When Ag4Si2TeSSe4 (space group Cm) (1 + 1 superlattice) is calculated with LDA, the formation enthalpy is -0.19 eV atom⁻¹.

When Sc5HfAl2 intermetallic (space group Pbam, No. 55) is calculated with r²SCAN, the formation enthalpy is -0.23 eV atom⁻¹.

When CsKAgSb (space group P21/m) is calculated with r2SCAN+rVV10, the formation enthalpy is -0.50 eV atom⁻¹.

When ZrPtCuIn intermetallic (space group P42/mmc, No. 131) is calculated with MACE-MPA-0 (machine-learned potential), the formation enthalpy is -0.54 eV atom⁻¹.

When Li2HfS2Se (space group C2/m, No. 12) is calculated with PET-OMAD-S (machine-learned potential), the formation enthalpy is -1.40 eV atom⁻¹.

We ran RPA@r2SCAN on MgPd3Ag2 intermetallic (space group P-3m1, No. 164) and found that its formation enthalpy is -0.34 eV atom⁻¹.

We ran HSE06+D3 on magnesium indium selenide (MgIn2Se4) (space group R-3m, No. 166) and found that its formation enthalpy is -0.88 eV atom⁻¹.

We ran r2SCANh on TiTeO4 (space group Pnna, No. 52) and found that its formation enthalpy is -2.14 eV atom⁻¹.

When Na2MnGeO4 (space group Pc) is calculated with r2SCAN+U, the formation enthalpy is -2.02 eV atom⁻¹.

When platinum germanide (PtGe) (space group C2/m, No. 12) is calculated with r²SCAN, the formation enthalpy is -0.37 eV atom⁻¹. In the lab, PtGe (Pnma) shows a formation enthalpy of -90.79 kJ/mol (direct synthesis calorimetry).

We ran r²SCAN on NiCuZn2 intermetallic (space group Cmmm, No. 65) and found that its formation enthalpy is -0.17 eV atom⁻¹.

We ran BEEF-vdW, with its ensemble's spread on beta-MgMoO4 and found that its formation enthalpy is -2.36 eV atom⁻¹. Experiment gives it a formation enthalpy of -1400 kJ/mol (298 K, Kubaschewski's thermochemical tables).

When NbVAu8 intermetallic (space group Cmmm, No. 65) is calculated with r2SCAN+D3(BJ), the formation enthalpy is -0.08 eV atom⁻¹.

When CuPt-ordered GaAlAs2 (space group R3m, No. 160) is calculated with r²SCAN, the formation enthalpy is -0.54 eV atom⁻¹.

When MgPd2Au intermetallic (space group P4/mmm, No. 123) is calculated with r²SCAN, the formation enthalpy is -0.54 eV atom⁻¹.

We ran r2SCAN+U on manganese chromium fluoride (MnCrF4) (space group P21/c, No. 14) and found that its formation enthalpy is -2.81 eV atom⁻¹.

We ran r²SCAN on SrTeF6 (space group Fdd2, No. 43) and found that its formation enthalpy is -3.01 eV atom⁻¹.

We ran r²SCAN on CaMnSn intermetallic (space group P4/nmm, No. 129) and found that its formation enthalpy is -0.54 eV atom⁻¹.

We ran r²SCAN on niobium nitride (Nb3N4) (space group C2/m, No. 12) and found that its formation enthalpy is -1.20 eV atom⁻¹.

When ZrW5Mo6 (space group Immm) is calculated with r²SCAN, the formation enthalpy is -0.02 eV atom⁻¹.

When Na3CePu2S6 (space group C2/m) is calculated with r²SCAN, the formation enthalpy is -1.99 eV atom⁻¹.

We ran PBEsol on ZrAgAl intermetallic (space group Cmcm, No. 63) and found that its formation enthalpy is -0.32 eV atom⁻¹.

We ran MS1 on Si3GeN4O2 (space group P1, No. 1) and found that its formation enthalpy is -1.42 eV atom⁻¹.

When OsSe2Cl12 (space group Fdd2, No. 43) is calculated with r2SCAN+rVV10, the formation enthalpy is -0.58 eV atom⁻¹.

We ran r²SCAN on V3Fe8Al intermetallic (space group P3m1, No. 156) and found that its formation enthalpy is -0.02 eV atom⁻¹.

When LiCu7Mo3O16(ClO4) (space group P1, No. 1) is calculated with HSE06, the formation enthalpy is -1.10 eV atom⁻¹.

We ran HSE06 on Nb2Mn intermetallic (space group I4/mmm, No. 139) (remark: doubtful: it includes the strain energy of another functional's geometry) and found that its formation enthalpy is 0.41 eV atom⁻¹.

When Mg5Ga intermetallic (space group P-6m2, No. 187) is calculated with r²SCAN, the formation enthalpy is -0.02 eV atom⁻¹.

When C10H24Cl2GeP2 (space group C2/c, No. 15) is calculated with r2SCAN+rVV10, the formation enthalpy is -0.25 eV atom⁻¹.

When HgCd3S2Te2 (space group P3m1) is calculated with PBEsol, the formation enthalpy is -0.39 eV atom⁻¹.

When Rb2GeF6 (space group P42/mnm) is calculated with r²SCAN, the formation enthalpy is -2.95 eV atom⁻¹.

When strontium zinc bismuth phosphide (Sr2ZnBiP) (space group P21/m, No. 11) is calculated with r2SCAN+rVV10, the formation enthalpy is -0.99 eV atom⁻¹.